Computed values

r²SCAN predicts that Au₂SrSi₂ [I4/mmm, #139] has a 450 nm reflectance of 59 %, a 550 nm reflectance of 59 %, a 633 nm reflectance of 62 % and a 650 nm reflectance of 63 %.
GGA-PBEsol gives La2NiO4 [I4/mmm] (remark: not the ground state; doubtful) a V/N of 12.9 Å³/atom. As measured, it has a volume of 13.61 Å³/atom (diffraction).
r²SCAN predicts that Ba3Pb(SO4)4 [Pm] has a shear modulus of 20.8 GPa, an E of 55.8 GPa, a lateral contraction ratio ν of 0.34, a ρ of 4.89 g/cm^3, a B of 58.9 GPa and a universal anisotropy index (5G_V/GR + KV/KR − 6) of 1.1.
r²SCAN gives PdLaGe [P6̄m2, #187] a plasma energy of 3.83 eV, a root mean square (RMS) electron velocity on the Fermi surface of 4.26 ×10⁵ m/s, a ρ0 × λ of 16.7 ×10⁻¹⁶ Ω m², a minimum plasma energy ħω_p of 3.67 eV, an ωp,max of 4.12 eV and a resistivity–mean free path product along the best axis of 12.3 ×10⁻¹⁶ Ω m².
r²SCAN predicts that PdRhScSb [F4̄3m, #216] has a CIELAB lightness of 69, a CIELAB red-green coordinate a* of 1, a b* (CIELAB color) of -4 and a CIE 1976 a,b chroma of 4.
r²SCAN gives CuScGe [P6̄2m, #189] a 3d orbital population per Sc atom (occupied states) of 1.9, a barycentre of the filled part of the Sc 3d band referenced to the Fermi energy of -2.33 eV, a 3d orbital population per Cu atom (occupied states) of 9.7, a barycentre of the filled part of the Cu 3d band referenced to the Fermi energy of -3.46 eV, a 4s orbital population per Ge atom (occupied states) of 1.4 and a barycentre of the filled part of the Ge 4s band referenced to the Fermi energy of -9.25 eV.
r²SCAN predicts that Ru₃Nb [P6₃/mmc, #194] (remark: metallic, and in good metals electrons carry most of the heat) has a bulk modulus divided by modulus of rigidity of 3.10, a longitudinal elastic wave velocity (vl) of 6.02 km/s, a speed of sound (transverse waves) of 2.86 km/s, an average acoustic velocity of 3.21 km/s, a θ_Debye of 392 K and a minimum phonon thermal conductivity of 1.1 W/m·K.
r2SCAN+rVV10 gives CaPaUS6 [P-31c] a splitting between the top valence band and the next same-spin band of 0.00 eV and an energy spacing ΔE between the α- and β-spin valence-band tops of 0.43 eV.
r2SCAN+rVV10 with HSE06 band edges predicts that a Se monovacancy (V_Se) in Bi₂Se₂S [R3m, #160] (3a position (0, 0, 0.39), optimal growth conditions for forming this defect) (remark: further charges may be stable) has a defect formation energy at the valence band maximum (q = +2) of -0.56 eV, a defect formation energy at the valence band maximum (q = +1) of 0.37 eV and a defect formation energy at the valence band maximum (q = 0) of 1.07 eV.
r2SCAN+rVV10 predicts that PtSrH₂Cl₈ [P1̄, #2] has a main component Vzz of the EFG tensor at Sr of -6.39 ×10²¹ V/m², an EFG asymmetry (Sr) of 0.38, a magnitude of the Sr quadrupole coupling constant of 47.1 MHz, a highest ν_NQR(Sr) of 7.76 MHz, a main component Vzz of the EFG tensor at H of 1.34 ×10²¹ V/m² and an EFG asymmetry (H) of 0.08.
r²SCAN gives SrBiO₄B [P2₁/c, #14] a 6s orbital population per Bi atom (occupied states) of 1.8, an occupied Bi 6s band center relative to the valence band maximum of -8.06 eV, a 6p orbital population per Bi atom (occupied states) of 1.4, an occupied Bi 6p band center relative to the valence band maximum of -3.48 eV, a 2p orbital population per B atom (occupied states) of 1.0 and an occupied B 2p band center relative to the valence band maximum of -4.47 eV.
r²SCAN predicts that Ru₂NbHf [P4/mmm, #123] has a magnitude of the Nb quadrupole coupling constant of 3.65 MHz, a highest ν_NQR(Nb) of 0.608 MHz, a main component Vzz of the EFG tensor at Ru of 1.24 ×10²¹ V/m², an EFG asymmetry (Ru) of 0.00, a magnitude of the Ru quadrupole coupling constant of 13.8 MHz and a highest ν_NQR(Ru) of 4.13 MHz.
PET-MAD-S 1.6 (machine-learned potential) gives BiScS₂ [P1, #1] (remark: doubtful) an enthalpy of formation of -1.46 eV atom⁻¹.
r2SCAN+rVV10 predicts that Pu₂Cs₃Br₇ [Cmmm, #65] has a calculated E_gap of 0.00 eV.
r2SCAN+rVV10 gives C₃H₁₂Li₂N₆O₇S [C2/c, #15] an effective hole mass parallel to b of 3.5 m_0, a hole effective mass along a direction 25° from [101] of 10 m_0 and a hole effective mass along a direction 18° from [101̄] of 25 m_0.
r2SCAN+U gives RbMnF₄·H₂O [C2/c, #15] an enthalpy of formation of -2.34 eV atom⁻¹.
r²SCAN predicts that SnLuSbO₆ [P312, #149] has an E_above_hull of 31 meV/atom, an atomisation energy per atom of 5.35 eV atom⁻¹, a ρ of 7.42 g/cm^3 and a formation energy per atom including spin-orbit coupling of -2.317 eV atom⁻¹.
HSE06+SOC gives electrons in PdBi₂CaO₆ [R3, #146] a Seebeck coefficient (1e+18 cm⁻³ doping, 300 K) of -580 uV/K, a Seebeck coefficient (1e+19 cm⁻³ doping, 300 K) of -383 uV/K, a Seebeck coefficient (1e+20 cm⁻³ doping, 300 K) of -195 uV/K and a Seebeck coefficient (1e+21 cm⁻³ doping, 300 K) of -62 uV/K.
r²SCAN predicts that Y3Mg2TiS8 [R-3m] has a root-mean-square displacement of Y along one axis at 298 K of 0.097 Å, a root-mean-square displacement of Mg along one axis at 298 K of 0.103 Å, a root-mean-square displacement of Ti along one axis at 298 K of 0.095 Å and a root-mean-square displacement of S along one axis at 298 K of 0.097 Å.
r²SCAN predicts that AlSiO₂N [Cc, #9] has a calculated lowest direct bandgap of 5.07 eV.
GGA-PBEsol predicts that ZnAlRu₃Ta [I4/mmm, #139] (remark: doubtful) has a TaRu₃Al₂–TaRu₃Zn₂ mixing energy (P4/mmm endmembers as reference) of 10.24 meV/atom.
HSE gives Na₂Ni(C₃H₂O₃N₃)₄·6H₂O [P1̄, #2] a calculated lowest direct bandgap of 5.36 eV.
r²SCAN predicts that Mn₅V₄Hf [P4/mmm, #123] has a 5d orbital population per Hf atom (occupied states) of 3.3, a barycentre of the filled part of the Hf 5d band referenced to the Fermi energy of -1.99 eV, a 3d orbital population per V atom (occupied states) of 3.9, a barycentre of the filled part of the V 3d band referenced to the Fermi energy of -1.81 eV, a 3d orbital population per Mn atom (occupied states) of 5.8 and a barycentre of the filled part of the Mn 3d band referenced to the Fermi energy of -2.45 eV.
r2SCAN+rVV10 with HSE06 band edges gives α-SrTa₂O₆(100) grown on cubic GaN(110) a hole barrier from SrTa₂O₆ into GaN of -2.07 eV and an electron barrier from GaN into SrTa₂O₆ of -0.27 eV.
r2SCAN+rVV10 predicts that F-43m AlSb(110) on Pnma LaGaO3(001) has a W_sep of 1.37 J m-2, a shortest distance across the interface of 1.75 Å and a potential step due to the interface dipole of 0.884 eV.
rVV10 gives CTe₂ [Cmce, #64] (at 1.5 GPa) a lowest Γ-point phonon frequency excluding acoustic modes (imaginary reported as negative) of 39.74 1/cm.
r²SCAN predicts that FeWV₂ [P4/mmm, #123] has an average interband ε₂ between 800 and 2500 nm of 39.
r2SCAN+rVV10 predicts that C₁₂H₁₆CaN₁₂O₁₆Rb₂ [C2/m, #12] has a C11 of 46.2 GPa, a C12 of 29.9 GPa, a C13 of 25.9 GPa, a C22 of 92.5 GPa, a C23 of 21.1 GPa and a C33 of 32.4 GPa.
r2SCAN+U gives YbUB₂O₆ [R3̄, #148] a main component Vzz of the EFG tensor at B of 2.69 ×10²¹ V/m², an EFG asymmetry (B) of 0.03, a magnitude of the B quadrupole coupling constant of 2.64 MHz, a highest ν_NQR(B) of 1.32 MHz, a main component Vzz of the EFG tensor at O of -5.52 ×10²¹ V/m² and an EFG asymmetry (O) of 0.86.
r²SCAN gives Au₃RuNb₁₂ [Pmmm, #47] a DOS(EF) (with SOC) of 1.11 per eV per atom.
r2SCAN shifted to the HSE06 gap gives PuNpK₂N₄ [P2/m, #10] a calculated offset of the absorption onset above the band gap of 0.11 eV, an energy at which direct absorption first reaches 10 per micrometre of 1.63 eV, a direct-transition absorption coefficient α(589 nm) of 15 per μm and a theoretical maximum power conversion efficiency of a 0.5 μm thick solar cell from direct absorption of 29.8 %.
HSE gives a (010) film of Ga₄PdPtSc₂ (approximately 8 Å thick, indexed in the ordered unit cell, with Sn on the outermost Ga sites) a vacuum work function of 4.14 eV.